Simulation summary

Task: estimate the r2SCAN meta-GGA result for Au4In (P21/m).
Answer: rigidity modulus 20 GPa and modulus of elasticity 58 GPa

Q: What does the Bethe-Salpeter equation (on r2SCAN's bands) give for LiNaS (P4/nmm)?
A: The lowest singlet exciton binding energy from the Bethe–Salpeter equation is 0.369 eV, the energy separation from S1 to the first bright excitonic state is 0.000 meV, the energy of the first non-dark singlet exciton relative to the lowest singlet is 0.000 meV, the total oscillator strength per unit volume of the lowest-energy bright exciton is 3.89 per nm³, the first bright exciton's oscillator strength in its most strongly absorbed polarisation is 5.8 per nm³ and the singlet–triplet exchange splitting of the lowest exciton is 59.2 meV.

Q: What does HSEsol give for delafossite copper(I) gallium oxide (R-3m)?
A: The theoretical minimum vertical band gap is 3.752 eV.
Experimentally, CuGaO2 (Pna21) has a band gap of 1.47 eV (powder, diffuse reflectance absorption edge).

Task: estimate the r2SCAN meta-GGA result for MoPt2Zn (Pmma) (spin polarization neglected).
Answer: volume per atom 15 Å³ per atom

Q: What does r2SCAN+U give for Cs7F11Mn2 (I4/mmm)?
A: The volumetric mass density is 4.70 g/cm³ and the formation energy ΔEcp relative to the most competing phases is 2 meV per atom.

Q: What does r2SCAN meta-GGA give for pseudobrookite-type ferrous dititanate?
A: The magnetic moment is 0.0 μB/atom.

Task: estimate the r2SCAN+rVV10 result for tungstia (WO3) (R3c).
Answer: theoretical band gap Eg 2.8 eV
Experimentally, WO3 (P21/c) has a band gap of 2.8 eV (n-type).

Task: estimate the HSE06 hybrid DFT result for B1 lithium chloride (at 5 GPa).
Answer: theoretical minimum vertical band gap 8.608 eV
When LiCl (NaCl structure, Fm-3m) at ambient pressure is measured, the band gap is 9.4 eV.